Formula & Space group & System & Functional & Remark & Result & expt. \\
\hline
Mn$_{5}$O$_{12}$Si$_{3}$ & Ia-3d & - & DFT-PBE & - & volume 10.6 Å³/atom & volume 10.40 Å³/atom (diffraction) \\
Cd$_{16}$S$_{15}$ & I-43m & neutral Vac$_{\mathrm{Cd}}$ & r²SCAN+rVV10 & - & change of the net moment by a vacancy 0.00 μB & - \\
BiO$_{28}$Si$_{8}$Ti$_{7}$ & C2 & - & r²SCAN+U & - & density 4.06 g/cm³ & - \\
GaRh$_{3}$Si$_{4}$Y$_{2}$ & P-4m2 & - & DFT (r2SCAN) & - & resistivity times mean free path along worst axis 35.6 ×10⁻¹⁶ Ω m² & - \\
Br$_{3}$HgMn & C2/m & - & r²SCAN+U+rVV10 & - & nearest neighbours (Hg–Br) 2.58 Å; nearest neighbours (Hg–Hg) 2.58 Å; nearest neighbours (Mn–Br) 2.63 Å & - \\
AsBi$_{2}$Ca$_{6}$P & P2$_{1}$/c & - & hybrid DFT (HSE06) & - & calculated least direct gap 1.37 eV; calculated band gap with spin-orbit coupling 1.05 eV; calculated least direct gap with spin-orbit coupling 1.05 eV & - \\
IrRh$_{3}$Sr$_{2}$ & R-3m & - & DFT (r2SCAN) & - & shear modulus 46.8 GPa; Young's modulus 125 GPa; Poisson ratio 0.34; density 9.86 g/cm³; hydrostatic bulk modulus 127 GPa; universal anisotropy index 0.08 & - \\
SrHfO$_{3}$ (001) deposited on Ni (110) & - & - & r²SCAN+rVV10 & this method missed its lab check & static permittivity of the film's bulk crystal along the normal 25.9; electronic permittivity of the film's bulk crystal along the normal 4.13 & - \\
Zr2SSeTe2 & No. 156 & ε_biax = -3% in the (0001) plane, all other strains zero & r²SCAN+rVV10 & without LO-TO splitting & highest zone-center phonon frequency 312 cm-1 & - \\
Co5RuGa6 & Cmmm & - & DFT (r2SCAN) & - & field gradient Vzz (Ru) -1.14 ×10²¹ V/m²; field gradient's asymmetry (Ru) 0.00; quadrupole coupling size (Ru) 12.7 MHz; highest NQR line (Ru) 3.80 MHz & - \\
La6PdTe5 & C2/m & - & r²SCAN+rVV10 & - & elastic constant (C44) 32.4 GPa; elastic constant (C55) 42.3 GPa; elastic constant (C66) 26.3 GPa; elastic constant (C15) -17.0 GPa; elastic constant (C25) 18.3 GPa; elastic constant (C35) 1.1 GPa & - \\
Bi2O2Se & Immm & - & DFT (LDA) & - & mean electron effective mass 0.29 m_e & Bi2O2Se (I4/mmm): electron mass 0.37 m_e (along c) \\